Experimental results

When SnCCo3 (Pm-3m, Z = 1) is measured, the cell volume V is 55 Å³.
Researchers measured InN (P63mc, 4 atoms per cell, diffraction) and found that its cell volume V is 62 Å³.
Researchers measured NiH (Fm-3m, Z = 4, powder, 100 K, X-ray diffraction) and found that its cell volume V is 52 Å³.
Researchers measured C10H8N2O3S (P-1, 48 atoms per cell, 293 K, diffraction) and found that its cell volume V is 479 Å³.
Researchers measured PdBe5 (PdBe5 type, F-43m, Z = 4) and found that its cell volume V is 213 Å³.
When Ba2YRuO6 (Fm-3m, Z = 4, 295 K, synchrotron X-ray powder diffraction) is measured, the cell volume V is 579 Å³.
Researchers measured Gd2O2S (La2O3 type, P-3m1, 5 atoms per cell) and found that its cell volume V is 86 Å³.
When Nd3BWO9 (hexagonal distorted kagome, P63, 28 atoms per cell, 300 K, powder XRD) is measured, the cell volume V is 360 Å³.
Researchers measured Mg2Ge (CaF2 type, Fm-3m, 12 atoms per cell, X-ray powder diffraction) and found that its cell volume V is 257 Å³.
Researchers measured HgS (α, cinnabar, P3121, Z = 3) and found that its cell volume V is 142 Å³.
When Ca3CuIrO6 (C2/c, Z = 4, diffraction) is measured, the cell volume V is 543 Å³.
When Ba4Ti13O30 (Cmce, Z = 4, diffraction) is measured, the cell volume V is 2360 Å³.
Researchers measured Bi2Te2Se (tetradymite-type, ordered Te/Se layers, R-3m, hexagonal axes, 15 atoms per cell, 300 K, hexagonal setting, powder XRD) and found that its cell volume V is 483 Å³.
When ZnS (wurtzite, P63mc, Z = 2, 300 K) is measured, the cell volume V is 78 Å³.
Researchers measured SrZn2Sb2 (P-3m1, Z = 1, polycrystal) and found that its cell volume V is 136 Å³.
When HoSe (Fm-3m, Z = 4, diffraction) is measured, the cell volume V is 183 Å³.
Researchers measured Bi8Se9 (R-3m, hexagonal axes, 51 atoms per cell, powder X-ray diffraction) and found that its cell volume V is 1500 Å³.
Researchers measured Co2Ge (orthorhombic Co2Si-type, Pnma, 12 atoms per cell, XRD) and found that its cell volume V is 139 Å³.
Researchers measured LiSr4(BN2)3 (cubic, Im-3m, Z = 2) and found that its cell volume V is 414 Å³.
When C5H6O4 (P-1, Z = 2, 295 K, diffraction) is measured, the cell volume V is 298 Å³.
Researchers measured Gd3Sb5O12 (I-43m, Z = 4, diffraction) and found that its cell volume V is 1280 Å³.
Researchers measured HgH4C3Br2N (P-1, 22 atoms per cell, 100 K, diffraction) and found that its cell volume V is 339 Å³.
When YbB12 (UB12 type, Fm-3m, 52 atoms per cell) is measured, the cell volume V is 417 Å³.
When B6H7O6 (P21/c, 76 atoms per cell, 293 K, diffraction) is measured, the cell volume V is 571 Å³.